Crystal  Symmetry  System  Theory  Remark  Result  expt.
Zr2RuC  P63/mmc  -  PBEsol  without LO-TO splitting  highest-frequency Γ mode without LO–TO splitting 535 cm^-1  -
ScTiTaO₆  P4₂nm, #102  -  r2SCAN  -  volume per atom 11.3 A^3/atom  -
CrO(OH) (chromium oxyhydroxide)  Pmn2₁, #31  -  r2SCAN  -  calculated band gap Eg 2.41 eV  CrO(OH) (phase not stated): optical gap = 3.0 eV (n-type inner layer of passive film on Cr, pH 8.5 buffer, photocurrent spectroscopy)
Cu₄TiSe₄  P4̄3m, #215  -  HSE06  -  calculated lowest direct bandgap 2.28 eV  smallest direct gap = 1.35 eV (cubic, Cu-disordered, powder, UV-Vis spectrophotometry)
NiAl₂  P3̄m1, #164  -  PBEsol  -  compression modulus 121 GPa  -
Sc₂NiSe₄  Fd3̄m, #227  -  PET-OMat-S (machine-learned potential)  not the ground state  lowest optical phonon frequency at Γ (imaginary shown as negative) 62.55 cm^-1  -
HfSe₂ (hafnium diselenide)  -  2D slab, two layers, turned 180°, Se over Hf  PBE0@PBE  doubtful  conduction band minimum below the vacuum level 4.42 eV  -
antiperovskite Dy₃InN  -  -  r2SCAN  4f moments left out  net spin moment 0.00 Bohr magnetons per atom  -
CuAu-ordered copper gallium telluride  -  -  r2SCAN+rVV10  -  volume per atom 26.9 A^3/atom  -
SnSiO₄  F4̄3m, #216  on the lattice of GeSiO4  PBEsol  -  calculated Eg^dir 4.402 eV  -
Mg2ZnBN3  P63/mmc  -  r2SCAN+rVV10  -  calculated band gap Eg 1.21 eV  -
LiBaF3  Pm-3m  at 6 GPa  GW (G0W0 from PBE)  -  calculated band gap Eg 9.97 eV  LiBaF3 (Pm-3m) at ambient pressure: band gap = 9.8 eV